{"formula": "WCrO₄", "sg": "P-42₁m", "xc": "HSE06 hybrid DFT", "calculated energy gap [eV]": 1.7}
{"formula": "SrZrN₂ (10-14) on Ge (110)", "xc": "r2SCAN+rVV10", "separation work [J m⁻²]": 1.14, "minimum interfacial distance [angstrom]": 1.97, "interface dipole (ID) [eV]": -2.51}
{"formula": "Zr₂HfSrN₄", "sg": "R3m", "xc": "r2SCAN meta-GGA", "T_vis of a 10 nm film [%]": 85, "spectral width of the indefinite-permittivity range [eV]": 0.21, "average interband dielectric loss factor ε″ over the 800–2500 nm band": 13}
{"formula": "GaCuS₂", "sg": "Pmn2₁", "xc": "r2SCAN meta-GGA", "volume per atom [A^3/atom]": 19, "lab value": "GaCuS2 (I-42d): volume = 18.72 Å³/atom (diffraction)"}